NaTlCe₂Te₄ in P2/m was studied in r²SCAN+rVV10, where its saturation magnetic polarisation Js equals 0.082 T.
Within r2SCAN, K₂HgAcF₈ in P1̄ is found to have a saturation magnetic polarisation Js of 0.056 T.
Within r²SCAN+U, K₂NpCl₆ in C2/m is found to have a saturation magnetic polarisation Js of 0.12 T.
Within r²SCAN+U, CaNiRhO₄ in C2/c is found to have a saturation magnetic polarisation Js of 0.14 T and a DOS spin polarization at EF of 100 %.
CsU₂(PO₄)₃ in P2₁/c was studied in r²SCAN+U, where its saturation magnetic polarisation Js equals 0.15 T.
Ni₁₄GaAl in P4/mmm was studied in r2SCAN, where its saturation magnetic polarisation Js equals 0.56 T and its DOS spin polarization at EF equals -71 %.
Within r²SCAN+rVV10, Ba₂Ca₄Bi₃F₂ in I4/mmm is found to have a saturation magnetic polarisation Js of 0.034 T and a DOS spin polarization at EF of 81 %.
Within r²SCAN+U, SrV₄O₁₀ in P1̄ is found to have a saturation magnetic polarisation Js of 0.12 T.
MnSc7Cl12 in R-3 was studied in r2SCAN, where its saturation magnetic polarisation Js equals 0.050 T and its DOS spin polarization at EF equals -100 %.
Na₂CeCuF₈ in P1̄ was studied in r²SCAN+U, where its saturation magnetic polarisation Js equals 0.073 T.
Within r²SCAN+U+rVV10, Cu₅RhBr₁₂ in C2/m is found to have a saturation magnetic polarisation Js of 0.11 T and a DOS spin polarization at EF of -100 %.
Within r²SCAN+U, Cu₃ZnV₄O₁₄ in P1 is found to have a saturation magnetic polarisation Js of 0.040 T.
HfZr2Fe2Pd2As4 in Pm was studied in r2SCAN, where its saturation magnetic polarisation Js equals 0.25 T and its DOS spin polarization at EF equals -46 %.
Within r2SCAN, G-phase Sc₆Ni₁₆Si₇ is found to have a saturation magnetic polarisation Js of 0.032 T and a DOS spin polarization at EF of 3 %.
Within r2SCAN, Sc₆Ir₅Au in Cmmm is found to have a saturation magnetic polarisation Js of 0.023 T and a DOS spin polarization at EF of 10 %.
Mo₂(PO₄)₃ in P1 was studied in r²SCAN+U, where its saturation magnetic polarisation Js equals 0.15 T.
Measurements on Co0.5Mn0.5B (alloy, Pnma) find a saturation moment per atom of 0.4245 μB (VSM). MnCoB₂ in Pmc2₁ was studied in r2SCAN, where its saturation magnetic polarisation Js equals 0.84 T and its DOS spin polarization at EF equals -49 %.
Mg14FeSb in P-6m2 was studied in r2SCAN, where its saturation magnetic polarisation Js equals 0.098 T and its DOS spin polarization at EF equals -8 %.
Sc₃SiC in Cmcm was studied in r2SCAN, where its saturation magnetic polarisation Js equals 0.16 T and its DOS spin polarization at EF equals 14 %.
Within r2SCAN, KNaGdNbO₅ in P4/nmm is found to have a saturation magnetic polarisation Js of 0.62 T.
Within r²SCAN+rVV10, Fr₂CuMnS₄ in Fddd is found to have a saturation magnetic polarisation Js of 0.10 T.
MnRh4In3 in P4/mmm was studied in r2SCAN, where its saturation magnetic polarisation Js equals 0.43 T and its DOS spin polarization at EF equals 1 %.
Within r²SCAN+U, BaSrCrSnO₆ in F4̄3m is found to have a saturation magnetic polarisation Js of 0.18 T.
BaMo₆O₁₀ in Pnma was studied in r²SCAN+U, where its saturation magnetic polarisation Js equals 0.11 T.
Within r2SCAN, La₂YGa₄ in Immm is found to have a saturation magnetic polarisation Js of 0.059 T and a DOS spin polarization at EF of 39 %.
K₃ScU₂Se₆ in C2/m was studied in r²SCAN+rVV10, where its saturation magnetic polarisation Js equals 0.20 T.
Within r2SCAN, Ti2AuIn in P4/mmm is found to have a saturation magnetic polarisation Js of 0.36 T and a DOS spin polarization at EF of 35 %.
Within r²SCAN+U, Cu₂Fe₃Sn(PO₄)₆ in P1 is found to have a saturation magnetic polarisation Js of 0.12 T and a DOS spin polarization at EF of -9 %.
Li6CrO5Br in I-4m2 was studied in r²SCAN+U, where its saturation magnetic polarisation Js equals 0.078 T.
YMnAl3 in Pnma was studied in r2SCAN, where its saturation magnetic polarisation Js equals 0.37 T and its DOS spin polarization at EF equals -5 %.
Within r²SCAN+U, ZnCrO(AsO4) in Pnma is found to have a saturation magnetic polarisation Js of 0.37 T.
Within r2SCAN, ScCo₃P₂ in C2/m is found to have a saturation magnetic polarisation Js of 0.015 T and a DOS spin polarization at EF of 9 %.